We ran r2SCAN meta-GGA on Sc2Co2Si (Immm) and found that its single-crystal elastic constant C44 is 32.5 GPa, its single-crystal elastic constant C55 is 52.7 GPa and its single-crystal elastic constant C66 is 80.8 GPa.
When Cs2Ag2TiS4 (P42/mcm) (at the r2SCAN+rVV10 geometry) is calculated with HSE06 with spin-orbit coupling, the theoretical energy gap is 2.38 eV. Experimentally, it has a band gap of 2.44 eV (optical absorption).
When Ni2PtB (Cmcm) is calculated with r2SCAN meta-GGA, the r2SCAN resistivity of a square wire of width 8 nm at room temperature is 21.8 μΩ-cm.
When BaSrZrS4 (I4mm) is calculated with r²SCAN + SOC, the valence-band spin splitting Δv is 0.00 meV and the conduction band spin-splitting energy is 0.00 meV.
We ran r²SCAN+U on NiSn(PO4)2 (P21/m) (600 K) and found that its median MFP of heat-carrying phonons is 25 nm, its median group velocity of heat-carrying phonons is 3.1 km s⁻¹ and its thermal-conductivity-weighted median phonon lifetime is 7.6 ps.
We ran RS-DDH on ordered In0.4Ga0.2Al0.4P (I-4m2) (+2.25% shear deformation between [110] and [001]) and found that its theoretical Eg (direct) is 2.168 eV.
We ran r²SCAN+rVV10 on a-Sn0.69Ga0.14Si0.11In0.06Ox (remark: a learned potential made the glass) and found that its density ρ is 5.989 g/cm^3, its elastic modulus is 123.687 GPa, its average cation coordination is 5.512, its average distance between bonded atoms is 2.019 Å and its formation energy relative to the pure elements is -1.897 eV/atom.
We ran r²SCAN+rVV10 on AuPbSb (P63mc) and found that its Au-5d N(EF) per eV per Au atom is 0.048, its Pb-6s N(EF) per eV per Pb atom is 0.009, its Pb-6p N(EF) per eV per Pb atom is 0.25, its Sb-5s N(EF) per eV per Sb atom is 0.034 and its Sb-5p N(EF) per eV per Sb atom is 0.25.
When Cs2CaZn2S4 (C2/m) (uniaxially strained by +2% along [010], zero transverse strain) is calculated with DSH+SOC, the theoretical Eg (direct) is 4.460 eV.
We ran r2SCAN meta-GGA on YAlGe (Cmcm) and found that its optical dielectric constant (real part, 633 nm) is 3.8 and its absorptive part ε2 of the complex permittivity for 633 nm light is 23.
We ran r²SCAN with HSE06 band edges on CaSi on Si(111), with segregated Sn (remark: this method failed its lab check) and found that its n-type Schottky barrier is 0.75 eV and its p-type Schottky barrier is 0.36 eV.
When La2Cu2O5 (Pbam) is calculated with r2SCAN meta-GGA, the elastic shear modulus is 61 GPa and the Young's modulus E is 159 GPa.
When Hf2Pt9Ge (P4/mmm) is calculated with r2SCAN meta-GGA, the Hf-5d N(EF) per eV per Hf atom is 0.021, the Pt-5d N(EF) per eV per Pt atom is 0.27, the Ge-4s N(EF) per eV per Ge atom is 0.006 and the Ge-4p N(EF) per eV per Ge atom is 0.15.
We ran r2SCAN meta-GGA on beta-ZnMoO4 (600 K) and found that its median MFP of heat-carrying phonons is 2.0 nm, its median group velocity of heat-carrying phonons is 2.8 km s⁻¹ and its thermal-conductivity-weighted median phonon lifetime is 0.82 ps.
When LaAu5 (P6/mmm) is calculated with r2SCAN meta-GGA, the imaginary part of the interband dielectric function at 0.5 eV is 72, the imaginary part of the interband dielectric function at 0.75 eV is 53, the imaginary part of the interband dielectric function at 1 eV is 28, the imaginary part of the interband dielectric function at 1.25 eV is 19, the imaginary part of the interband dielectric function at 1.5 eV is 12 and the imaginary part of the interband dielectric function at 2 eV is 10.
We ran r2SCAN meta-GGA on Ca2MgPt3Si4 (P-4m2) and found that its reflectivity at 450 nm is 40 %, its reflectivity at 550 nm is 55 %, its reflectivity at 633 nm is 62 % and its reflectivity at 650 nm is 64 %.
We ran r²SCAN+rVV10 on R-3c AlF3(11-20) on P42/mcm AgTaF6(102), fit 3 and found that its work of separation W_sep is 0.821 J/m^2, its closest atomic contact across the interface is 1.77 Å and its interface dipole (ID) is 0.747 eV.
We ran PBEsol+DMFT on VS (Pnma) (-1.6% biaxial strain in the (010) plane) and found that its largest paramagnetic-state d-shell local moment at long times is 0.438 μB, its max. d-shell μ_inst is 1.892 μB and its quasiparticle mass enhancement is 1.503.
We ran r²SCAN with HSE06 band edges on the point defect V_O in γ-Ca2GeO4 (crystallographic site 8d, x/a = 0.16, y/b = 0.54, z/c = 0.28) (remark: further charges may be stable) and found that its E_ZPL (electron capture, initial charge +2) is 2.78 eV, its structural relaxation energy after a defect of charge +2 captures an electron is 2.01 eV, its mean phonon energy of the q → q − 1 electron-capture transition with q = +2 is 15 meV, its lower limit on the Huang–Rhys factor for electron capture by a center of charge +2 is 131.9 and its configuration-coordinate crossing-point barrier for electron capture by the +2 charge state is 0.07 eV.
We ran r2SCAN meta-GGA on half-Heusler MgAuSn and found that its temperature coefficient of resistance (TCR) at room temperature is 0.35 % per K, its specific electrical resistance at 77 K is 1.3 μΩ-cm, its electrical resistivity ρ at room temperature of a 8 nm wire oriented along the most favourable of the three axes is 20 μΩ-cm, its electronic mean free path λ at room temperature weighted by contribution to the current is 17 nm, its Drude momentum relaxation time at room temperature is 14 fs and its Wiedemann–Franz estimate of κe at room temperature is 99 W/(m K).
We ran r2SCAN meta-GGA on ZrTiO4 (Cmmm) and found that its E_form is -3.46 eV/atom. As measured, ZrTiO4 (Pbcn) has a formation enthalpy of -2024.1 kJ/mol (298 K).
We ran r²SCAN+U+rVV10 on C4H8MnN2O6 (C2/c) and found that its theoretical smallest direct band-gap energy Eg,dir is 3.68 eV.
When CaFe2TeO6 (Cmc21) is calculated with r²SCAN+U, the largest local moment is 3.76 μB, the saturation magnetization is 0.00 T and the lowest energy among non-FM spin configurations, referenced to FM is -197.3 meV per magnetic atom.
When Pd2Pt3Zn3 (Immm) is calculated with r2SCAN meta-GGA, the per-atom electron population of the occupied Pd(4d) states is 9.4, the Pd 4d-band center vs. EF (occupied states) is -2.88 eV, the per-atom electron population of the occupied Pt(5d) states is 9.2, the Pt 5d-band center vs. EF (occupied states) is -3.22 eV, the per-atom electron population of the occupied Zn(3d) states is 10 and the Zn 3d-band center vs. EF (occupied states) is -7.33 eV.
We ran r²SCAN+rVV10 on YTe (P63/mmc) and found that its density of electronic states at εF is 0.40 per eV per atom.
We ran r2SCAN meta-GGA on ScRhZn2 (Pmmn) (remark: metallic, and in good metals electrons carry most of the heat) and found that its ratio of bulk modulus to shear modulus is 3.54, its speed of longitudinal sound waves is 4.75 km s⁻¹, its transverse speed of sound is 2.15 km s⁻¹, its mean sound speed is 2.43 km s⁻¹, its Debye temperature (ΘD) is 292 K and its κL,min is 0.82 W/(m K).
We ran r2SCAN meta-GGA on MnZn6Ga2 (C2/m) (remark: metallic, and in good metals electrons carry most of the heat) and found that its ratio of bulk modulus to shear modulus is 2.98, its speed of longitudinal sound waves is 4.01 km s⁻¹, its transverse speed of sound is 1.93 km s⁻¹, its mean sound speed is 2.17 km s⁻¹, its Debye temperature (ΘD) is 265 K and its κL,min is 0.73 W/(m K).
We ran r2SCAN meta-GGA on ZnTe (P6422) and found that its theoretical energy gap is 0.99 eV. Experimentally, ZnTe (F-43m) has a band gap of 2.3 eV (bulk).
When BaNb7O9 (P4/mmm) is calculated with r²SCAN, from the Fermi surface, the direction-averaged plasma frequency is 2.94 eV.
When PtSi3As2 (P1) is calculated with HISS, the theoretical width of the largest electronic gap close to EF is 1.088 eV and the theoretical gap between the highest occupied and lowest unoccupied levels is 1.088 eV.
When CaPtAl4 (Pmma) is calculated with r2SCAN meta-GGA, the density of electronic states at εF is 0.21 per eV per atom.
We ran OFR2 on ordered Sn2.5Si0.5C2 (Cm) and found that its density of electronic states g(E) within roughly 0.2 eV on either side of the Fermi level is 0.327 states/eV per atom.